Calculated properties

In11HfSn4O24 (C2) by r²SCAN+rVV10 => atomic volume 13.3 Å³ per atom
Ti2InN MAX phase, +3% biaxial strain in the (0001) plane by r²SCAN => atomic volume 14.9 Å³ per atom
ordered Y3Sc0.5Ga0.5N4 (P2/m), +3% biaxial strain in the (001) plane by MACE-MPA-0 (machine-learned potential) => atomic volume 14.4 Å³ per atom
ReB2-type OsB2 by r²SCAN+SOC => atomic volume 9.0 Å³ per atom; vs expt.: OsB2 (Pmmn): volume = 9.14 Å³/atom (diffraction)
BaSrNbWO6 (F-43m) by r²SCAN+U => atomic volume 13.6 Å³ per atom
AgB2AsO6 (C2/c) by r²SCAN+rVV10 => atomic volume 11.7 Å³ per atom
GaAl2P3 (C222) by GGA-PBEsol => atomic volume 20.4 Å³ per atom
K3Cd2Cl7 (I4/mmm) by r²SCAN => atomic volume 29.0 Å³ per atom